Calculated properties

| Crystal | Space group | Case | experimental value | Method | Result |
|---|---|---|---|---|---|
| tetragonal WSi2 | - | - | C33 552.3 GPa, C44 211.6 GPa, C66 217.5 GPa | rev-vdW-DF2 | C33 531 GPa; C44 199 GPa; C66 202 GPa |
| triclinic Hf3CeO8 | P1 | at 300 K | - | r²SCAN | frequency at 50% cumulative lattice thermal conductivity 62 cm^-1; frequency at 90% cumulative lattice thermal conductivity 250 cm^-1 |
| hexagonal GaInHf4N2 | P-6m2 | - | - | optB88-vdW | calculated VBM–CBM gap 0.00 eV |
| ZrB | Cmcm | - | ZrB (cubic, Fm-3m): density 6.7 g/cm³ (theoretical density) | GGA-PBEsol | ρ 6.43 g/cm^3; formation energy ΔEcp relative to the most competing phases 78 meV atom⁻¹; total density of states (TDOS) at EF 0.76 per eV per atom |